First-principles data

Formula; Symmetry; Case; expt.; Theory; Remark; Result
K2SeI4; I4/mmm, no. 139; -; -; HSE06 hybrid DFT; -; lowest q = 0 optical phonon frequency ν_opt (minus sign if imaginary) 25.85 cm-1
VRhSb; F-43m, no. 216; -; -; r2SCAN meta-GGA; -; "Bader volume averaged over V sites 11.7 Å^3; Bader volume averaged over Rh sites 20.8 Å^3; Bader volume averaged over Sb sites 23.3 Å^3"
MgTe; P63/mmc, no. 194; -; MgTe (P63mc): volume 32.42 Å³/atom (diffraction); r2SCAN+rVV10; -; volume 26.0 Å3/atom
Li2Pt3P; P4132, no. 213; -; -; r2SCAN meta-GGA; -; calculated band gap 0.00 eV
RhPtCuSn; F-43m, no. 216; -; -; r2SCAN meta-GGA; -; "plasma energy 5.69 eV; rms band velocity at the Fermi level 5.14 ×10⁵ m/s; ρ_0λ product 9.52 ×10⁻¹⁶ Ω m²"
MnFeGa; Pnma; (001) surface, ending in Mn over Ga; -; r2SCAN meta-GGA; -; "sphere-integrated magnetic moment of the topmost manganese atoms 3.93 Bohr magnetons; sphere-integrated magnetic moment of the topmost iron atoms 2.78 Bohr magnetons"
Ca2Au2Bi; P4/mbm, no. 127; -; -; r2SCAN+rVV10; -; ρλ along the worst axis 23.3 ×10⁻¹⁶ Ω m²
KScO2; R-3m, no. 166; K_i; -; DD-RSH-CAM; further charges may be stable; "E(+1/0) - E_VBM 6.72 eV; E_CBM - E(+1/0) 0.42 eV"
CsKAl2Cl8; R-3, no. 148; -; -; r2SCAN+rVV10; -; "electric field gradient V_zz at Cs -3.66 ×10²¹ V/m²; asymmetry parameter of the electric field gradient at Cs 0.00; magnitude of the Cs quadrupole coupling constant 0.303 MHz; highest ν_NQR(Cs) 0.065 MHz; electric field gradient V_zz at K -0.008 ×10²¹ V/m²; asymmetry parameter of the electric field gradient at K 0.00"
wurtz-stannite Cu2ZnSiS4; -; Al_Si, at the defect's most favorable μ limit; -; r2SCAN with HSE06 band edges; -; E_form (E_F at midgap) -0.15 eV
Hf2Ga5; P4/mbm; -; -; r2SCAN meta-GGA; -; "lightness in the CIE L*a*b* color space 80; CIELAB a* -1; CIELAB b* 3; CIELAB chroma C* 3"
Ba2CoRuO6; Cm, no. 8; -; -; r2SCAN+U; -; net magnetization 0.37 Bohr magnetons per atom
V5Ge; Cmmm, no. 65; -; -; r2SCAN meta-GGA; -; "Bader volume averaged over V sites 12.4 Å^3; Bader volume averaged over Ge sites 18.0 Å^3"
NdCu9Sn4; I4/mcm, no. 140; -; -; r2SCAN meta-GGA; -; N(E_F) with SOC 0.22 per eV per atom
BaLuCuFeO5; P4mm, no. 99; -; -; rSCAN; not the ground state; "near-Fermi-level density of states (DOS, window half-width ≈ 0.2 eV) 0.112 states/eV per atom; spin polarization near the Fermi level 32.52 %; maximum site-projected spin moment 3.985 Bohr magnetons"
Zr8C3O2; C2/m, no. 12; -; -; r2SCAN meta-GGA; -; "plasma energy 2.45 eV; rms band velocity at the Fermi level 2.63 ×10⁵ m/s; ρ_0λ product 22.9 ×10⁻¹⁶ Ω m²; lowest Drude plasma frequency 1.84 eV; largest intraband plasma frequency 2.99 eV; resistivity × MFP along the best axis 15.4 ×10⁻¹⁶ Ω m²"